Calculated properties

BaRh2P4 (space group I4/mmm); r2SCAN; volume: 18.9 Å³ per atom
CuInS2 (copper indium disulfide) (space group R3m); PBEsol; volume: 20.7 Å³ per atom; vs measured: CuInS2 (I-42d): volume = 21.22 Å³/atom (diffraction)